crystal	symmetry	case	measured	functional	remark	result
CuGaO2 with 35% CuScO2, doped with 10^16 cm⁻³ Na, grown at 950 °C with anion share 0.5 and copper share 0.6 and 10^0 bar of hydrogen, annealed at 500 °C	-	-	-	r2SCAN	hydrogen from H2 or its compound with the anion, whichever gives it the lower chemical potential	log10 of the compensating charge density in cm⁻³ 15.32
tetragonal GaMnPd2	I4/mmm, No. 139	-	-	r2SCAN	-	average volume per atom 15 A^3/atom
Ba2TiSnO6	Fm-3m	-	-	GLLB-SC	-	calculated minimum vertical band gap 5.270 eV
tetragonal Co2B	I4/mcm, No. 140	-	density 8100 kg/m³	LDA	-	theoretical density 8.77 g/cc; DOS at the Fermi level 1.02 per eV per atom
rhombohedral ScMg2SbO6	R3, No. 146	-	-	HSE06	-	average volume per atom 11 A^3/atom
tetragonal BeLiAs	P4/nmm, No. 129	-1% uniaxial deformation along [100]	-	PBE	-	direction-averaged hole mass mh (harmonic mean) 0.286 m_0
tetragonal Zn4Cu2Zr3	I4_1/amd, No. 141	-	-	r2SCAN	-	theoretical density 7.59 g/cc; E_hull (compound itself excluded from the hull) 16 meV per atom; cohesive energy Ec 3.71 eV/atom; DOS at the Fermi level 0.41 per eV per atom
cubic LuH2	-	(001) plane strained biaxially by +1.5%	-	PBEsol	-	ab-plane ρ × λ 13.71 10⁻¹⁶ Ω m²; (ρλ)_c 14.26 10⁻¹⁶ Ω m²; energy relative to the unstrained structure 2.350 meV per atom; average in-plane stress (σxx + σyy)/2 (tensile > 0) 2.361 GPa
infinite-layer NiLaO2	-	double counting: fixed, kelvin: 600	-	PBEsol+DMFT at 600 K with a fixed double counting	-	magnetic-ion PDOS normalized to the total DOS at the poorer DMFT gap edge (0 when the gap is absent or determined by a wide band) 0.0 %
orthorhombic ordered Mg0.5Zn1.5TiO4	P222_1, No. 17	-	-	r2SCAN	-	theoretical density 4.92 g/cc; E_hull (compound itself excluded from the hull) 1 meV per atom; cohesive energy Ec 5.31 eV/atom
cubic ordered Rb0.25K0.75Br	Pm-3m, No. 221	-	-	PET-OMAD-S (machine-learned potential)	-	average volume per atom 37 A^3/atom
hexagonal LaCl3	P63/m	(0001) surface, 6.6 Å film	-	PW91	doubtful: it includes the strain energy of another functional's geometry	E_surf 0.3 J m-2
Re2Co2BeSi	Cmcm	-	-	r2SCAN	-	shear modulus G 194 GPa; Young modulus 484 GPa
rhombohedral Ba3NaSbO6	R-3c, No. 167	element: Sb	-	a learned potential, harmonic, on a structure that the potential relaxed and DFT didn't	-	lowest Γ-point optical phonon frequency from a machine-learned potential (negative if imaginary) 84 1/cm; maximum phonon frequency at Γ from a machine-learned interatomic potential (no NAC) 623 1/cm; lowest phonon frequency at cell-doubling wavevectors from a machine-learning potential (negative if imaginary) 62 1/cm; largest imaginary phonon frequency from a machine-learning potential (given as negative, 0 if none) 0 1/cm; MLIP maximum phonon frequency 635 1/cm; mean phonon frequency ⟨ω⟩ (MLIP) 278 1/cm
trigonal ZnSiN2	P3m1, No. 156	(0001) plane strained biaxially by +1.5%	-	MACE-MPA-0 (machine-learned potential)	-	energy relative to the unstrained structure 5.382 meV per atom; average in-plane stress (σxx + σyy)/2 (tensile > 0) 5.162 GPa
rhombohedral Ga2Zn2C3	R3m, No. 160	-	-	revTPSS	doubtful: it includes the strain energy of another functional's geometry	ΔHf 0.8 eV/atom
L21 GaPd2Sc	-	-	-	PBEsol	without LO-TO splitting	ω_max(Γ) 238 1/cm
trigonal ordered Li2Mg0.5Zn0.5O2	P-3m1, No. 164	-	-	r2SCAN	-	net magnetization 0.0 Bohr magnetons per atom
orthorhombic Sn6PdEr2	Cmmm, No. 65	-	-	r2SCAN	-	ΔHf -0.5 eV/atom
CsYb2I4Cl	I4/mcm	-	-	r2SCAN+rVV10	-	average volume per atom 36 A^3/atom
orthorhombic perovskite CuSeO3	-	-	saturation moment per atom 0.14 μB (powder, magnetometry); CuSeO3 (P21/c): ordered moment 0.73 μB (for Cu, the larger of two copper sites' moments, at 1.5 K, by neutron diffraction, on a powder and a single crystal)	r2SCAN	-	maximum on-site magnetic moment 0.66 μ_B; magnetisation μ0M 0.20 T; energy change from FM to the most stable non-FM ordering 4 meV per magnetic atom
hexagonal ReHfS2Se2	P-6m2, No. 187	+3.6% biaxial (0001) strain at constant perpendicular cell length	-	rev-vdW-DF2	-	calculated Eg 0.0 eV
tetragonal Ti2Y2KO5S2	P4/mmm, No. 123	-	-	PBEsol+DMFT at 600 K, paramagnetic	-	mass enhancement m*/m from DFT+DMFT 1.7; DMFT Sommerfeld coefficient Cel/T per formula unit 29.9 mJ/(mol K²); largest DMFT instantaneous local moment m_inst along the spin quantisation axis 1.26 μ_B; maximum persistent local moment μ_loc (one Cartesian component, paramagnetic DMFT) 0.3 μ_B; gap in the paramagnetic DMFT spectral function 0.0 eV
tetragonal ordered Mg0.4Zn0.6Se0.2S0.8	I-4m2, No. 119	-	-	AMSET (r2SCAN's bands fitted to HSE06's, with spin-orbit coupling)	-	AMSET-calculated hole mobility μh at room temperature 16 cm² V⁻¹ s⁻¹; AMSET-predicted Seebeck coefficient α at nh = 10¹⁹ cm⁻³ and T = 300 K 441 uV/K; AMSET electrical conductivity at room temperature for a hole concentration of 10¹⁹ cm⁻³ 21 S/cm; hole drift mobility along the second-best axis at room temperature from AMSET 20 cm² V⁻¹ s⁻¹; AMSET-calculated mobility at room temperature for a hole concentration of 10¹⁹ cm⁻³ 13 cm² V⁻¹ s⁻¹; intrinsic hole–polar-phonon scattering rate at room temperature 72.2 per ps